Computed values

* ScSbSe3 (space group P21/m): SevenNet-l3i5+D3(BJ) (machine-learned potential) lowest optical phonon frequency at Γ (imaginary shown as negative) 40.98 cm⁻¹
* rhombohedral Zn5S3Se2 (space group R3m): r²SCAN lowest optical phonon frequency at Γ (imaginary shown as negative) 43.37 cm⁻¹, mean κ_lat (T = 300 K) 13.75 W/m-K, κ_L (⊥ c, 300 K) 14.95 W/m-K, lattice thermal conductivity (κ_xx + κ_yy + κ_zz)/3 at 300 K with one isotope per element 14.37 W/m-K
* pyrochlore Lu2Ti2O7, pressure: 6 GPa: GGA-PBEsol lowest optical phonon frequency at Γ (imaginary shown as negative) 27.42 cm⁻¹, average ε_∞ 6.091, polarization-averaged long-wavelength refractive index 2.468, signed birefringence (n_ε − n_ω) 0.000
* hexagonal PF5 (space group P63/mmc), pressure: 0.5 GPa: rVV10 lowest optical phonon frequency at Γ (imaginary shown as negative) 39.27 cm⁻¹
* HfNbC2 (space group P-6m2): HSE06 lowest optical phonon frequency at Γ (imaginary shown as negative) 210.7 cm⁻¹
* cubic CsRbSe (space group F-43m): r²SCAN lowest optical phonon frequency at Γ (imaginary shown as negative) 65.45 cm⁻¹, mean κ_lat (T = 300 K) 1.078 W/m-K, lattice thermal conductivity (κ_xx + κ_yy + κ_zz)/3 at 300 K with one isotope per element 1.080 W/m-K
* cubic Y3AlO (space group Pm-3m): HISS lowest optical phonon frequency at Γ (imaginary shown as negative) 158.5 cm⁻¹
* tetragonal AgMg2InO4 (space group I-42m): SevenNet-0+D3(BJ) (machine-learned potential) lowest optical phonon frequency at Γ (imaginary shown as negative) 66.01 cm⁻¹
* tetragonal LaSb2O4Br (space group P4/mmm): CAM-B3LYP lowest optical phonon frequency at Γ (imaginary shown as negative) -54.65 cm⁻¹
* anti-CdI2-type Ti2O (space group P-3m1): r²SCAN lowest optical phonon frequency at Γ (imaginary shown as negative) 170.1 cm⁻¹
* cubic WMoPtAl (space group F-43m): GGA-PBEsol lowest optical phonon frequency at Γ (imaginary shown as negative) 130.9 cm⁻¹
* chalcopyrite CuBSe2: GGA-PBEsol lowest optical phonon frequency at Γ (imaginary shown as negative) 74.75 cm⁻¹, average ε_∞ 9.947, polarization-averaged long-wavelength refractive index 3.154
* rutile SnO2 (space group P42/mnm), +0.75% biaxial strain in the (100) plane: r²SCAN lowest optical phonon frequency at Γ (imaginary shown as negative) 123.2 cm⁻¹, mean κ_lat (T = 300 K) 44.00 W/m-K, κ_L (⊥ c, 300 K) 37.55 W/m-K, lattice thermal conductivity in the c direction at 300 K 56.90 W/m-K, lattice thermal conductivity (κ_xx + κ_yy + κ_zz)/3 at 300 K with one isotope per element 46.46 W/m-K [lab value: unstrained SnO2 (P42/mnm): thermal conductivity = 0.311 W/(cm K) (ceramic, 315 K, 98 wt% SnO2, bulk density 6.5 g/cm3), thermal conductivity = 98 W/(m K) (along c, 300 K); unstrained SnO2 (rutile, P42/mnm): thermal conductivity = 55 W/(m K) (in the basal plane)]
* rhombohedral BeCd3Te4 (space group R3m): r²SCAN lowest optical phonon frequency at Γ (imaginary shown as negative) 24.28 cm⁻¹, average ε_∞ 7.361, polarization-averaged long-wavelength refractive index 2.713
* fluorite-type NiSi2, (110) plane strained biaxially by -2.25%, remaining dimensions unchanged: CHGNet 0.3.0 (machine-learned potential) lowest optical phonon frequency at Γ (imaginary shown as negative) 191.7 cm⁻¹
* cubic BN (space group F-43m), under uniaxial strain of +2.4% in the [001] direction: GGA-PBEsol lowest optical phonon frequency at Γ (imaginary shown as negative) 1019 cm⁻¹
* NiCuTe (space group F-43m), at 20 GPa: GGA-PBEsol lowest optical phonon frequency at Γ (imaginary shown as negative) 174.5 cm⁻¹
* cubic LiTiIrSn (space group F-43m): PET-OMAD-S (machine-learned potential) lowest optical phonon frequency at Γ (imaginary shown as negative) 162.3 cm⁻¹
* orthorhombic Zn5S2Se3 (space group Imm2), under uniaxial strain of +2.4% in the [010] direction: r²SCAN lowest optical phonon frequency at Γ (imaginary shown as negative) 58.67 cm⁻¹, average ε_∞ 6.027, polarization-averaged long-wavelength refractive index 2.455
* AlB2P3 (space group P3m1): r²SCAN lowest optical phonon frequency at Γ (imaginary shown as negative) 123.8 cm⁻¹
* cubic CuZnIn (space group F-43m): LDA lowest optical phonon frequency at Γ (imaginary shown as negative) 136.6 cm⁻¹
* hexagonal AuNiO2 (space group P63/mmc): r²SCAN lowest optical phonon frequency at Γ (imaginary shown as negative) 56.80 cm⁻¹
* triclinic TaN2F4 (space group P-1), under uniaxial strain of -1.5% in the [001] direction: rVV10 lowest optical phonon frequency at Γ (imaginary shown as negative) 24.44 cm⁻¹
* monoclinic NbWO4 (space group P2/m): r²SCAN+rVV10 lowest optical phonon frequency at Γ (imaginary shown as negative) -320.1 cm⁻¹
* orthorhombic IrCuS4 (space group Cmmm): GGA-PBEsol lowest optical phonon frequency at Γ (imaginary shown as negative) -116.4 cm⁻¹
* rhombohedral SrInGaSnO6 (space group R3), with the lattice vectors of SrAlInSnO6: GGA-PBEsol lowest optical phonon frequency at Γ (imaginary shown as negative) 129.6 cm⁻¹, average ε_∞ 4.488, polarization-averaged long-wavelength refractive index 2.119, signed birefringence (n_ε − n_ω) -0.029
* hexagonal Hf2N2Se (space group P63/mmc), (0001) biaxial strain, ε = +0.75%: PET-OMat-S (machine-learned potential) lowest optical phonon frequency at Γ (imaginary shown as negative) 52.46 cm⁻¹
* tetragonal YScIn2N4 (space group P4/mmm), (001) biaxial strain, ε = +3.6%: r²SCAN (remark: doubtful) lowest optical phonon frequency at Γ (imaginary shown as negative) -168.4 cm⁻¹
* hexagonal CaZnOSe (space group P63mc), with the lattice vectors of CaZnOS: r²SCAN lowest optical phonon frequency at Γ (imaginary shown as negative) 65.22 cm⁻¹
* monoclinic Hf2GeS4Se2 (space group Cm), under uniaxial strain of -1.5% in the [010] direction: HSE06+D3(BJ) lowest optical phonon frequency at Γ (imaginary shown as negative) 56.01 cm⁻¹
* cubic CrMn2Ru (space group Fm-3m): MACE-MPA-0 (machine-learned potential) lowest optical phonon frequency at Γ (imaginary shown as negative) 181.6 cm⁻¹
* orthorhombic SnP3 (space group Pmm2): LDA lowest optical phonon frequency at Γ (imaginary shown as negative) -235.9 cm⁻¹